First-principles data

## CaY2GaN (P4/mmm)
r2SCAN results
distance to the convex hull: 42 meV atom⁻¹
E_coh per atom: 4.64 eV atom⁻¹
DOS at the Fermi level: 0.08 per eV per atom
unrenormalized Sommerfeld coefficient γ_0: 0.90 mJ/(mol K²)
ρ: 4.65 g/cm³

## Bi5CuS8 (bismuth copper sulfide) (C2)
r2SCAN results
S_vib(50 K): 102 J/(mol K)
S_vib(100 K): 231 J/(mol K)
S_vib(200 K): 424 J/(mol K)
S_vib(298 K): 552 J/(mol K)
S_vib(600 K): 790 J/(mol K)
S_vib(1000 K): 966 J/(mol K)

## Hf3MoN3 (hafnium molybdenum nitride) (R3m), pressure: 6 GPa
PBEsol+DMFT results
γ_el: 12.754 mJ/(mol K²)

## non-crystalline Zr-Ta-Si (34 at.% Ta and 6 at.% Si, balance Zr)
r2SCAN results
remark: a learned potential made the glass
DOS at the Fermi level: 1 per eV per atom
bare electronic specific heat coefficient: 2.9 ×10⁻⁴ k_B/K per atom

## CuGePS (R3m)
r2SCAN results
S_vib(50 K): 10.0 J/(mol K)
S_vib(100 K): 33.6 J/(mol K)
S_vib(200 K): 77.6 J/(mol K)
S_vib(298 K): 110.8 J/(mol K)
S_vib(600 K): 176.4 J/(mol K)
S_vib(1000 K): 226.4 J/(mol K)

## ScTaAl4 intermetallic (F-43m)
r2SCAN results
distance to the convex hull: 44 meV atom⁻¹
E_coh per atom: 4.79 eV atom⁻¹
DOS at the Fermi level: 0.10 per eV per atom
unrenormalized Sommerfeld coefficient γ_0: 1.44 mJ/(mol K²)
ρ: 5.58 g/cm³
E_form (SOC): -0.398 eV atom⁻¹

## 1T-VS2, uniaxially strained by +2.4% along [11-20], zero transverse strain
PBEsol+DMFT results
γ_el: 11.898 mJ/(mol K²)

## Mg2STe (I-42d)
PBEsol results
lowest optical phonon frequency at Γ (imaginary shown as negative): 63.29 cm^-1
α_V/3 (300 K): 3.897 ppm/°C
Grüneisen parameter at room temperature: 0.392
isobaric heat capacity C_p at room temperature: 91.24 J/(mol K)
entropy S at T = 298.15 K: 130.32 J/(mol K)

## C-B glass (44 at.% B, balance C, 2.501 g/cm3)
r2SCAN+rVV10 results
remark: a learned potential made the glass
S_vib(300 K): 0.758 k_B per atom
vibrational zero-point energy: 140 meV atom⁻¹

## Mn4VFeSi2N2 (I422)
PBEsol+DMFT results
γ_el: 61.73 mJ/(mol K²)

## La2Co2PbSi (lanthanum cobalt lead silicide) (P4mm), at the lattice parameters of La2Co2GeSi
PBEsol+DMFT results
γ_el: 26.892 mJ/(mol K²)

## Ca4Ni3In16 intermetallic (P4/mmm)
r2SCAN results
distance to the convex hull: 34 meV atom⁻¹
E_coh per atom: 2.99 eV atom⁻¹
DOS at the Fermi level: 0.38 per eV per atom
unrenormalized Sommerfeld coefficient γ_0: 20.7 mJ/(mol K²)
ρ: 6.81 g/cm³

## SrPt2Sb2 (strontium platinum antimonide) (P4/nmm)
r2SCAN results
distance to the convex hull: 2 meV atom⁻¹
E_coh per atom: 4.50 eV atom⁻¹
DOS at the Fermi level: 0.51 per eV per atom
unrenormalized Sommerfeld coefficient γ_0: 5.95 mJ/(mol K²)
ρ: 10.24 g/cm³
E_form (SOC): -0.816 eV atom⁻¹
experiment: SrPt2Sb2 (phase not stated): Sommerfeld coefficient 9.2 mJ/(mol K²) (polycrystal, arc-melted; structure differs from tetragonal CaBe2Ge2 type)

## ZnWN2 (zinc tungsten nitride) (P63mc)
r2SCAN results
S_vib(50 K): 4.4 J/(mol K)
S_vib(100 K): 18.4 J/(mol K)
S_vib(200 K): 47.6 J/(mol K)
S_vib(298 K): 73.2 J/(mol K)
S_vib(600 K): 131.2 J/(mol K)
S_vib(1000 K): 179.2 J/(mol K)

## RuTa3S8 (ruthenium tantalum sulfide) (Imm2)
r2SCAN+rVV10 results
distance to the convex hull: 50 meV atom⁻¹
E_coh per atom: 5.74 eV atom⁻¹
DOS at the Fermi level: 0.28 per eV per atom
unrenormalized Sommerfeld coefficient γ_0: 8.0 mJ/(mol K²)
ρ: 6.59 g/cm³
E_form (SOC): -1.039 eV atom⁻¹

## La3Bi2Sb (lanthanum bismuth antimonide) (Immm)
r2SCAN+rVV10 results
distance to the convex hull: 1 meV atom⁻¹
E_coh per atom: 4.81 eV atom⁻¹
DOS at the Fermi level: 0.08 per eV per atom
unrenormalized Sommerfeld coefficient γ_0: 1.08 mJ/(mol K²)
ρ: 7.39 g/cm³
E_form (SOC): -1.374 eV atom⁻¹

## Fe3Co intermetallic (Cmmm)
r2SCAN results
heat capacity at constant volume (50 K): 9.6 J/(mol K)
heat capacity at constant volume (100 K): 43.6 J/(mol K)
heat capacity at constant volume (200 K): 78.8 J/(mol K)
heat capacity at constant volume (298 K): 89.6 J/(mol K)
heat capacity at constant volume (600 K): 97.2 J/(mol K)
heat capacity at constant volume (1000 K): 98.8 J/(mol K)

## TlHoSe2 (thallium holmium selenide) (R-3m)
r2SCAN+rVV10 results
heat capacity at constant volume (50 K): 53.2 J/(mol K)
heat capacity at constant volume (100 K): 81.6 J/(mol K)
heat capacity at constant volume (200 K): 94.4 J/(mol K)
heat capacity at constant volume (298 K): 97.2 J/(mol K)
heat capacity at constant volume (600 K): 99.2 J/(mol K)
heat capacity at constant volume (1000 K): 99.6 J/(mol K)

## CdNi2 intermetallic (Pnma)
PBEsol+DMFT results
γ_el: 12.525 mJ/(mol K²)

## Fe5Ni2 intermetallic (I4/mmm)
r2SCAN results
distance to the convex hull: 46 meV atom⁻¹
E_coh per atom: 4.69 eV atom⁻¹
DOS at the Fermi level: 0.83 per eV per atom
unrenormalized Sommerfeld coefficient γ_0: 13.72 mJ/(mol K²)
ρ: 8.21 g/cm³

## BaMn(PO4)2 (P-3)
r2SCAN+U results
heat capacity at constant volume (50 K): 31 J/(mol K)
heat capacity at constant volume (100 K): 80 J/(mol K)
heat capacity at constant volume (200 K): 152 J/(mol K)
heat capacity at constant volume (298 K): 197 J/(mol K)
heat capacity at constant volume (600 K): 259 J/(mol K)
heat capacity at constant volume (1000 K): 283 J/(mol K)

## Tl2ZrS3 (P21/m)
r2SCAN+rVV10 results
S_vib(50 K): 52.8 J/(mol K)
S_vib(100 K): 108.6 J/(mol K)
S_vib(200 K): 190.2 J/(mol K)
S_vib(298 K): 245.4 J/(mol K)
S_vib(600 K): 346.2 J/(mol K)
S_vib(1000 K): 422.4 J/(mol K)

## Co2CuSn4 (C2/m)
PBEsol+DMFT results
γ_el: 18.466 mJ/(mol K²)

## ZnMn2O4 (I41/amd)
r2SCAN+U results
S_vib(50 K): 5.6 J/(mol K)
S_vib(100 K): 25.9 J/(mol K)
S_vib(200 K): 77.7 J/(mol K)
S_vib(298 K): 125.3 J/(mol K)
S_vib(600 K): 230.3 J/(mol K)
S_vib(1000 K): 315.0 J/(mol K)
experiment: standard entropy 149.7 J/(mol K) (298.15 K, evaluated compilation)

## WPt9Ga2 (P4/mmm)
r2SCAN results
distance to the convex hull: 22 meV atom⁻¹
E_coh per atom: 5.80 eV atom⁻¹
DOS at the Fermi level: 0.48 per eV per atom
unrenormalized Sommerfeld coefficient γ_0: 13.6 mJ/(mol K²)
ρ: 19.04 g/cm³
E_form (SOC): -0.372 eV atom⁻¹

## YCo2P2 (yttrium cobalt phosphide) (I4/mmm), ε_biax = -2.4% in the (100) plane
PBEsol+DMFT results
γ_el: 25.505 mJ/(mol K²)

## HfFe3Co8Ga4 intermetallic (R-3m)
r2SCAN results
distance to the convex hull: 34 meV atom⁻¹
E_coh per atom: 4.62 eV atom⁻¹
DOS at the Fermi level: 0.41 per eV per atom
unrenormalized Sommerfeld coefficient γ_0: 15.4 mJ/(mol K²)
ρ: 9.53 g/cm³
E_form (SOC): -0.271 eV atom⁻¹

## VPtGa intermetallic (P63/mmc)
PBEsol+DMFT results
remark: not the ground state
γ_el: 16.845 mJ/(mol K²)

## ScMgAl2 intermetallic (P4/mmm)
r2SCAN+rVV10, harmonic, at constant volume results
C_v (r2SCAN, harmonic, T = 298 K): 89.6 J/(mol K)

## GaBi2 intermetallic (P6/mmm)
r2SCAN+rVV10 results
distance to the convex hull: 216 meV atom⁻¹
E_coh per atom: 2.49 eV atom⁻¹
DOS at the Fermi level: 0.47 per eV per atom
unrenormalized Sommerfeld coefficient γ_0: 3.30 mJ/(mol K²)
ρ: 9.36 g/cm³
E_form (SOC): 0.228 eV atom⁻¹

## hcp Cu (P63/mmc)
PBEsol results
entropy S at T = 298.15 K: 31.74 J/(mol K)
experiment: Cu (fcc, Fm-3m): standard entropy 33.1 J/(mol K) (298 K)

## Fe7Ga intermetallic (I4/mmm)
r2SCAN, quasi-harmonic to first order, at constant pressure, with the electrons' part, if any results
r2SCAN isobaric heat capacity at room temperature: 189.6 J/(mol K)